DFT results

* AlVO4 (F-43m), Ti substituting for V, 12.5% Ti: GGA-PBEsol M_tot per cell 1 Bohr magnetons, maximum atom-resolved spin moment 0.150 Bohr magnetons
* a-Hf0.58Mg0.42O1.58: r2SCAN+rVV10 (remark: a learned potential made the glass) k_min(300 K) in the Cahill-Pohl model 1.0 W/m·K, high-temperature k_min from the Cahill model 1.1 W/m·K, longitudinal sound velocity 5.14 km s⁻¹, shear-wave velocity VS 2.71 km s⁻¹
* LaMnGa (P4/nmm): r²SCAN largest local moment 3.99 Bohr magnetons, spontaneous magnetization 0.00 T, magnitude of the spin polarization at the Fermi level 0.00 %, energy of the lowest non-ferromagnetic order relative to the ferromagnetic state -80 meV per magnetic atom
* CaY2GeO6 (R-3): HSE density 5.101 g/cm^3, mean nearest-neighbour (NN) spacing 2.010 Å, a 5.684 Å, c lattice constant 13.49 Å, avg. NN distance at the Ca site (6 neighbors) 2.300 Å
* Pt8Al2Sb (C2/m): r²SCAN cell volume per atom 16 Å^3/atom
* W2Ti2S7Se (P3m1): r2SCAN+D3(BJ) density 5.638 g/cm^3, mean nearest-neighbour (NN) spacing 2.422 Å, a 3.254 Å, c lattice constant 24.63 Å, avg. NN distance at the Ti site (6 neighbors) 2.434 Å
* La3AgAl3 (C2/m): r²SCAN Drude plasma frequency 2.28 eV, vF,rms 2.87 ×10⁵ m/s, resistivity–mean free path product (ρλ) 30.0 ×10⁻¹⁶ Ω m², plasma frequency along the direction where it is lowest 2.08 eV, largest principal value of ωp 2.61 eV, ρλ along the most favorable axis 25.8 ×10⁻¹⁶ Ω m²
* BaZn2SnSi (I4mm): r²SCAN lightness in the CIE L*a*b* color space 78, a* 0.00, CIE b* -5, chroma C* 5
* Na2SrSnCl6 (R3): r²SCAN lowest ω_opt(Γ) (< 0 if imaginary) 67.17 cm^-1
* YMgZn10 (Pmmm): r²SCAN lightness in the CIE L*a*b* color space 83, a* -1, CIE b* -1, chroma C* 1
* C12H14N2NiO8 (P-1): r2SCAN+rVV10 spontaneous magnetization 0.071 T
* 2H-WSe2, sodium incorporated on the tungsten sublattice (Na_W): HSE ZPL (h⁺ capture at q = -2) 0.97 eV, lattice relaxation energy for hole capture by the -2 charge state 0.08 eV, free-to-bound emission peak (radiative hole capture, initial q = -2) 0.89 eV, PL FWHM (300 K, hole capture, initial charge -2) 0.15 eV
* La3HfBi5 (P6_3/mcm), zirconium incorporated on the lanthanum sublattice (Zr_La), sublattice concentration 1/12: r2SCAN+SOC (remark: doubtful) density of electronic states g(E) within roughly 0.4 eV on either side of the Fermi level 0.317 states/eV per atom
* BaSrSb4 (Pm): r2SCAN+rVV10 bulk elastic modulus 36 GPa
* Na2UTeO7 (Ama2): r²SCAN square root of the a-axis mean-square displacement of Na at 298 K 0.125 Å, √⟨u_b²⟩ of Na at 298 K 0.136 Å, r.m.s. amplitude of thermal vibration of Na along the c-axis at T = 298 K 0.163 Å, square root of the a-axis mean-square displacement of U at 298 K 0.070 Å, √⟨u_b²⟩ of U at 298 K 0.066 Å, r.m.s. amplitude of thermal vibration of U along the c-axis at T = 298 K 0.069 Å
* ZnS (P3m1), -0.5% biaxial strain in the (10-10) plane: r²SCAN cell volume per atom 19 Å^3/atom; vs measured: unstrained ZnS (16-layer polytype, P63mc): volume = 19.78 Å³/atom (diffraction)
* ZnAlBO4 (I-4), +1.6% (001) biaxial strain: GGA-PBEsol lowest ω_opt(Γ) (< 0 if imaginary) 175.0 cm^-1, mean electronic dielectric constant ε∞ 3.205, polarization-averaged long-wavelength refractive index 1.790, refractive index difference ne − no -0.014
* Ca5Sn2Sb (I4/mcm): r²SCAN interstitial electron count per f.u. 0.37
* crystalline Ti3MoN4 on amorphous HfO2: r2SCAN with HSE06 band edges (remark: a learned potential made the glass; doubtful) Schottky barrier height for holes 4.153 eV
* Sr2Bi2CuTi3O12 (C2): r²SCAN (remark: the magnetic order is undecided) largest local moment 0.68 Bohr magnetons, spontaneous magnetization 0.05 T, energy of the lowest non-ferromagnetic order relative to the ferromagnetic state 0.0 meV per magnetic atom
* LaMn2O5 (Pbam), calculated at 600 K: r2SCAN+U κL along a in a single 100 nm grain 2.7 W/m·K, phonon thermal conductivity in the b direction inside one 100 nm grain 4.0 W/m·K, c-axis lattice thermal conductivity of a single 100 nm grain 4.5 W/m·K
* La3HfP4 (Cmmm): r²SCAN D(EF) with spin-orbit interaction 0.24 per eV per atom, binding energy per atom relative to free atoms (SOC included) 5.55 eV per atom
* Co2RhGa4 (I4/mmm): r²SCAN bulk elastic modulus 154 GPa
* Mg2InSbN4 (Pmn21), 121Sb Mössbauer spectrum: r²SCAN Sb Mössbauer isomer shift with respect to InSb 4.69 mm/s, e²qQ for Sb -0.22 mm/s, antimony electric field gradient (Vzz) 0.50 ×10²¹ V/m², EFG asymmetry (Sb) 0.55
* Ni7PdSi8 (P-1), (1-11)-oriented surface, NM calculation: r²SCAN surface energy per unit area 1.7 J/m²
* Hf3Pt2CuZn3 (P-62m): r²SCAN volume-normalised absorption cross-section of a small spherical particle in water over 400–700 nm 15 μm²/μm³, volume-normalised absorption cross-section of a small spherical particle in water over 700–1350 nm 4.8 μm²/μm³
* In5Al2P5Sb2 (R3m): GAM E_f 0.1 eV per atom
* Hf2ZrNiPd3As4 (Pm): r²SCAN single-crystal elastic constant C11 181 GPa, single-crystal elastic constant C12 103 GPa, single-crystal elastic constant C13 91.5 GPa, single-crystal elastic constant C22 211 GPa, single-crystal elastic constant C23 112 GPa, single-crystal elastic constant C33 242 GPa
* ZrAuInGa (Pmmm): r²SCAN zirconium electric field gradient (Vzz) -2.74 ×10²¹ V/m², unsigned quadrupole coupling constant (QCC) of Zr 11.7 MHz, max. NQR freq. (Zr) 3.49 MHz, indium electric field gradient (Vzz) 12.5 ×10²¹ V/m², EFG asymmetry (In) 0.28
* F-43m GaAs(110) on P-4m2 InGaP2(100) [zincblende (110)]: r2SCAN+rVV10 with dielectric-dependent hybrid r2SCAN band edges (remark: not checked against measurements) valence band offset of GaAs with respect to InGaP2 0.38 eV, conduction band offset of GaAs with respect to InGaP2 -0.17 eV; vs measured: the interface of GaAs with Ga0.5In0.5P: valence band offset = 0.3 eV (GaAs's edge is the higher, lattice-matched), conduction band offset = 108 meV (Ga0.5In0.5P's edge is the higher, composition x about 0.5, internal photoemission)
* Ti2MoC2Si (P6_3mc): PET-OMAD-S (machine-learned potential) Hill-averaged shear modulus GH 120.6 GPa, VRH Young's modulus 300.9 GPa, elastic stiffness coefficient c11 321.9 GPa, elastic stiffness coefficient c12 106.8 GPa, elastic stiffness coefficient c13 153.2 GPa, elastic stiffness coefficient c33 324.1 GPa
* MgCd2Se3 (Cm), neutral selenium monovacancy (V_Se) (site 6 of 6), supercell size: 24 atoms: r²SCAN mean radial displacement of the defect's first coordination shell (positive outward) -0.224 Å, maximum displacement of a host atom from its unrelaxed position 0.862 Å